r²SCAN run on (001)-oriented RbKS surface [Pnma] finished: surface energy = 0.29 J/m^2
r²SCAN run on TiV2Mn3 [P4/mmm] finished: partial DOS of Ti 3d states at EF per eV and Ti atom = 0.56, partial DOS of V 3d states at EF per eV and V atom = 0.29, partial DOS of Mn 3d states at EF per eV and Mn atom = 0.46
r²SCAN run on Sr8Rh3TaO16 [I-4] finished: volume = 13.9 Å3/atom
r²SCAN run on Sc2IrSi2 [P4/mbm] finished: density of states at the Fermi energy including spin-orbit interaction = 0.58 per eV per atom, E_coh with spin-orbit coupling = 5.82 eV atom⁻¹
r2SCAN+U run on Sr2NiO4 [Fd-3m] finished: shear modulus = 35.8 GPa, Young's modulus E = 96.1 GPa, Poisson's ratio = 0.34, crystal density = 4.61 g cm⁻³, bulk modulus of elasticity = 102 GPa, universal elastic anisotropy index = 0.93
a hybrid's calculation of manganese's light (HSE06 ΔSCF on r2SCAN+U's structure, scaled to measurement) run on double perovskite Ca3TeO6 finished: Mn²⁺ emission energy = 2.184 eV
HSE run on Sr2Mn(PO4)(P2O7) [P2_1/c] finished: max abs(m) in Mn atomic spheres = 3.36 μ_B
r²SCAN run on SrGa3Ge [I4mm] (remark: metallic, and in good metals electrons carry most of the heat) finished: Pugh ratio (K/G) = 2.59, vl = 3.89 km s⁻¹, transverse sound velocity = 1.97 km s⁻¹, mean sound velocity vm = 2.20 km s⁻¹, ΘD = 236 K, minimum lattice thermal conductivity κ_min = 0.56 W/(m·K)
r2SCAN+rVV10 run on KCeSeS [R3m] finished: average atomic basin volume of potassium from Bader analysis = 22.2 Å^3, average atomic basin volume of cerium from Bader analysis = 20.9 Å^3, average atomic basin volume of selenium from Bader analysis = 39.0 Å^3, average atomic basin volume of sulfur from Bader analysis = 36.4 Å^3
r2SCAN+rVV10 with HSE06 band edges run on AgAuTeSe3 [P2_1/m], F_Se, crystallographic site 2e, x/a = 0.4, y/b = 0.25, z/c = 0.35 finished: number of unpaired electrons per defect of charge +1 = 0.00, number of unpaired electrons per defect of charge 0 = 1
r2SCAN+rVV10 shifted to the HSE06 gap run on HgCdTe2 [R3m] finished: real part of the refractive index at 589 nm with the electric field perpendicular to c = 3.27, refractive index for 589 nm light polarised parallel to the c-axis = 3.36
r²SCAN run on YPt3P [I4mm] finished: Vzz at the Y nucleus = 2.39 ×10²¹ V/m², Y-site field-gradient asymmetry parameter = 0.00, Vzz at the P nucleus = -2.43 ×10²¹ V/m², P-site field-gradient asymmetry parameter = 0.00